Computed values

## LaGaN (Cmcm)
r2SCAN results
mean atoms-in-molecules (AIM) basin volume for La: 20.6 Å^3
mean atoms-in-molecules (AIM) basin volume for Ga: 18.6 Å^3
mean atoms-in-molecules (AIM) basin volume for N: 15.5 Å^3

## Cu (#225)
RPBE results
bulk modulus: 125 GPa
experiment: bulk modulus = 140 GPa (fcc)

## BaTm2CuO5 (#62)
PBE+D3 results
electronic contribution to the dielectric constant: 6.47

## Sr6Nb2O11 (#1)
r2SCAN results
shear modulus: 49.1 GPa
Young's modulus (Y): 127 GPa
Poisson's coefficient ν: 0.29
crystallographic density Dx: 5.03 g/cm3
B: 98.3 GPa
universal anisotropy index A^U: 0.15

## Rb2CoPt2Se4 (C2/m)
r2SCAN+rVV10 results
formation energy from the elements: -0.7 eV per atom

## GdFe4P12 (#204)
r2SCAN results
electric field gradient (EFG) Vzz at gadolinium nuclei: 0.00 ×10²¹ V/m²
electric field gradient (EFG) Vzz at iron nuclei: 3.51 ×10²¹ V/m²
iron electric field gradient (EFG) asymmetry parameter: 0.00
electric field gradient (EFG) Vzz at phosphorus nuclei: -5.52 ×10²¹ V/m²
phosphorus electric field gradient (EFG) asymmetry parameter: 0.66

## Ba3Au4Zn2Al2 (#164)
r2SCAN results
mean Bader effective charge QB of Ba: 1.27 e
mean Bader effective charge QB of Au: -1.63 e
mean Bader effective charge QB of Zn: -0.04 e
mean Bader effective charge QB of Al: 1.40 e

## c-BAs, missing boron atom next to hydrogen at an interstitial site
HSE06 results
Eb for (v_B-H_i)× from v_B× + H_i× (positive = bound): 2.61 eV
Eb for (v_B-H_i)′ from v_B′ + H_i× (positive = bound): 2.72 eV
Eb for (v_B-H_i)′′ from v_B′ + H_i′ (positive = bound): 2.61 eV

## Mo5O12F3 (#1)
r2SCAN+U results
mean atoms-in-molecules (AIM) basin volume for Mo: 9.2 Å^3
mean atoms-in-molecules (AIM) basin volume for O: 15.2 Å^3
mean atoms-in-molecules (AIM) basin volume for F: 14.6 Å^3

## Ag2ZnSbS4 (#82)
r2SCAN results
electronic density of states at the Fermi level N(EF): 0.30 per eV per atom

## CoTe2I (#2)
r2SCAN+rVV10 results
formation energy from the elements: -0.1 eV per atom

## TiAl(110)/InGaN2(100) [wurtzite (11-20)] interface
r2SCAN+rVV10 with HSE06 band edges results
remark: this method failed a lab check: a barrier's change between two metals on one substrate
barrier height ΦBn: -0.340 eV
barrier height ΦBp: 1.93 eV

## Na2Li9Ti19WB48 (#191)
r2SCAN results
net magnetic moment μ: 0.0 μ_B/atom

## ScAg8(110) surface (#139), 6.1 Å thick film
HISS results
work function Φ: 4.2 eV

## V4GaAsN2 (P-6m2)
r2SCAN results
mean atomic volume: 12 Å³/atom

## BaPdCuAl (#160)
r2SCAN results
volume-normalized absorption cross section of a small nanosphere in water (400–700 nm): 35 μm²/μm³
volume-normalized absorption cross section of a small nanosphere in water (700–1350 nm): 5.7 μm²/μm³

## K2CaCdBi2 (#72)
HSE06 results
calculated band gap: 1.0 eV

## HfRhPtPd (#47)
rSCAN results
DOS within ~0.2 eV of EF: 0.735 states/eV per atom
mean Fermi speed: 3.424 10⁵ m/s

## ordered Sn0.6Ge0.4Te2 (#164)
rVV10 results
lowest zone-centre optic mode frequency (negative when imaginary): -30.46 cm^-1

## Sr2MnHfO6 (C2/m), at 300 K
r2SCAN+U results
phonon frequency at which cumulative κ_lat reaches 50% of the total: 117 cm^-1
phonon frequency at which cumulative κ_lat reaches 90% of the total: 375 cm^-1

## Li2CdP4O12 (Pnma)
r2SCAN results
DOS effective mass md* of the conduction band: 0.59 m0
300 K effective density of conduction-band states NC: 1.1e+19 per cm³
energy separation to the next conduction band: 0.87 eV
effective mass of holes: 10 m0
DOS effective mass m*_DOS (holes): 8.6 m0
300 K effective density of valence-band states NV: 6.3e+20 per cm³

## Ba3SrPt (#12)
r2SCAN+rVV10 results
B: 12.0 GPa

## C10H8Cl2CoN2 (#2)
r2SCAN+rVV10 results
mean atomic volume: 11 Å³/atom
experiment: volume = 11.46 Å³/atom (180 K, diffraction)

## Ag2GeTe2Se (#36)
Boltzmann equation in r2SCAN results
r2SCAN BTE mode-averaged phonon linewidth normalized by frequency at 300 K: 8.29 %

## Sc2HfNiCu2Al3(010) surface (#38), 12.0 Å thick film
HISS results
remark: doubtful: the k-mesh, or the interpolation on it, may be too coarse
work function Φ: 3.6 eV

## Mg2MnNi3 (#194)
r2SCAN results
ε2^inter(3 eV): 13
ε2^inter(5 eV): 5.5

## MoTe2 (R3m)
HSE06+D3 results
net magnetic moment μ: 0.0 μ_B/atom

## Li4Y3PaSe8 (#166)
r2SCAN results
NN Li–Se separation: 2.82 Å
NN Y–Se separation: 2.87 Å
NN Pa–Se separation: 2.90 Å

## ZrNbIr6 (#123)
r2SCAN results
formation energy from the elements: -0.8 eV per atom

## ordered BaMg2.5Zn1.5 (#72)
r2SCAN results
worst-axis resistivity scaling figure of merit ρ0 × λ: 30.9 ×10⁻¹⁶ Ω m²

## Ba3Cr2S6 (#167)
r2SCAN results
axial strain εa (%) at a volume strain of 1%: 0.33
percentage lattice strain Δc/c at 1% volume dilatation: 0.33

## Ti5Fe4Al (#123)
r2SCAN results
Curie temperature TC: 921 K
mean-field transition temperature TMF: 1220 K
Curie–Weiss θ: 1160 K